Comparing methods with experiment: C44

GdAl2 (Fd-3m)
- calculated, r²SCAN: 66.4 GPa
- calculated, HSE: 62.8 GPa
- calculated, GGA-PBEsol: 62.4 GPa
- expt.: 64.61 GPa (4 K, measured elastic constants)

bixbyite Y2O3
- calculated, PBE0: 76.4 GPa
- calculated, r²SCAN: 74.6 GPa
- calculated, GGA-PBE: 69.89 GPa
- expt.: 74.6 GPa (cubic)
- expt.: 67 GPa (cubic, single crystal, 298 K)

rock-salt LiH
- calculated, HSE: 51.2 GPa
- calculated, r²SCAN: 51.6 GPa
- calculated, GGA-PBEsol: 48.38 GPa
- expt.: 42.4 GPa (single crystal, ultrasonic sound velocity)
- expt.: 46.37 GPa (B1, single crystal, 298 K)
- expt.: 46.2 GPa (NaCl type, single crystal, 298 K, 7Li isotope, ultrasonic)
- expt.: 45.9 GPa (single crystal, 298 K, 7Li isotope, adiabatic)

matlockite-type BaBrF (P4/nmm)
- calculated, r2SCAN+rVV10: 22 GPa
- calculated, PET-OMAD-S (machine-learned potential): 17.94 GPa
- calculated, GGA-PBEsol: 19.83 GPa
- expt.: 20.9 GPa (sound velocities)

scheelite LiYF4
- calculated, GGA-PBE: 36.6 GPa
- calculated, GGA-PBEsol: 38.7 GPa
- calculated, r²SCAN: 40.7 GPa
- expt.: 40.6 GPa (ultrasonic)
- expt.: 40.9 GPa (tetragonal, single crystal, 298 K)

PbF2 (Fm-3m)
- calculated, HSE: 22.7 GPa
- calculated, GGA-PBEsol: 22.44 GPa
- calculated, PBE0: 22.9 GPa
- expt.: 24.52 GPa (cubic, single crystal)

sphalerite-type CdTe
- calculated, DFT-LDA: 21.11 GPa
- calculated, PBE0: 21.3 GPa
- calculated, r²SCAN: 20.05 GPa
- expt.: 20.4 GPa (cubic)
- expt.: 20.18 GPa (single crystal, 300 K)

antifluorite Mg2Ge (Fm-3m)
- calculated, HSE: 46.7 GPa
- calculated, GGA-PBE: 41.81 GPa
- calculated, r²SCAN: 49.07 GPa
- expt.: 47 GPa (single crystal, 298 K, adiabatic)
- expt.: 46.5 GPa

UPt3 (P63/mmc)
- calculated, r²SCAN: 32.7 GPa
- expt.: 37.9 GPa (at room temperature, by resonant ultrasound spectroscopy, on a single crystal)

ZrSiO4 (I41/amd)
- calculated, DFT-LDA: 108 GPa
- calculated, r²SCAN: 110.3 GPa
- calculated, PBE0: 111 GPa
- expt.: 113.5 GPa (zircon, 293 K, resonant ultrasound spectroscopy)
- expt.: 113.6 GPa (zircon, single crystal, set iii of three)
- expt.: 113.3 GPa (zircon)

Ca3Fe2Si3O12 (Ia-3d)
- calculated, GGA-PBE: 71.4 GPa
- calculated, DFT-LDA: 79.9 GPa
- calculated, GGA-PBEsol: 75.1 GPa
- expt.: 85 GPa (andradite, garnet, single crystal, 298 K, 96 mol% andradite)